NaLaCoWO6 [P2_1, No. 4] was studied in r2SCAN+U, where its AFM ordering temperature (T_N) equals 13 K, its T_MF equals 17 K, its Θ_CW equals -14 K, its magnon bandwidth equals 3.1 meV, its maximum magnon velocity equals 1.9 km/s and its smallest spin wave velocity equals 1.4 km/s. Rb2ReI2Br4 [I4/m, No. 87] was studied in r2SCAN+rVV10, where its AFM ordering temperature (T_N) equals 34 K, its T_MF equals 50 K, its Θ_CW equals -89 K, its magnon bandwidth equals 12 meV, its maximum magnon velocity equals 9.9 km/s and its smallest spin wave velocity equals 4.5 km/s. Within r²SCAN, gadolinium(III) oxide [R-3c, No. 167] is found to have an AFM ordering temperature (T_N) of 10 K, a T_MF of 16 K, a Θ_CW of -24 K, a magnon bandwidth of 1.2 meV, a maximum magnon velocity of 0.39 km/s and a smallest spin wave velocity of 0.33 km/s. Experimentally, Gd2O3 (Ia-3) has a Curie-Weiss temperature of -17 K. Experimentally, Gd2O3 (cubic anti-bixbyite, Ia-3) has a Néel temperature of 1.6 K. Within r²SCAN, LaCuTa2O7Br [P4/mmm, No. 123] is found to have an AFM ordering temperature (T_N) of 25 K, a T_MF of 62 K, a Θ_CW of -109 K, a magnon bandwidth of 39 meV, a maximum magnon velocity of 22 km/s and a smallest spin wave velocity of 7.2 km/s.